DFT results

r²SCANh predicts that cubic Si3N4 has a volume of 8 A^3/atom. When Si3N4 (P63/m) is measured, the volume is 10.42 Å³/atom (diffraction). DFT-HSE06 predicts that Mo3CsBr3Cl4 in P-31c has a calculated VBM–CBM gap of 3.9 eV.